Computed values

alpha-magnesium, +3% biaxial strain in the (0001) plane | r2SCAN meta-GGA (remark: doubtful: the k-mesh, or the interpolation on it, may be too coarse) | c-axis lattice parameter 5.100 angstrom | ρ_calc 1.713 g/cm^3 | nearest-neighbor distance averaged over all atoms 3.172 angstrom | minimum distance from Mg to its nearest neighbors 3.172 angstrom | perpendicular strain ε⊥ along the (0001) normal -0.936 %; vs lab value: unstrained Mg (hcp, P63/mmc): a = 3.209, c = 5.209 Å; unstrained Mg (hex, P63/mmc): density 1.74 g/cm³
rhombohedral BiFeO3 (R3c), +1% biaxial strain in the (11-20) plane | HSE06 hybrid DFT | c-axis lattice parameter 14.12 angstrom | ρ_calc 8.162 g/cm^3 | nearest-neighbor distance averaged over all atoms 1.999 angstrom | minimum distance from Bi to its nearest neighbors 2.218 angstrom | first-shell Bi bond distance (max.) 2.597 angstrom | perpendicular strain ε⊥ along the (11-20) normal -0.599 %; vs lab value: unstrained BiFeO3 (rhombohedral R3c): density 8.33 g/cm³ (powder, X-ray density, XRD Rietveld); unstrained BiFeO3 (rhombohedral distorted perovskite, R3c): a = 5.582, c = 13.869 Å (300 K, hexagonal setting, X-ray powder diffraction refinement)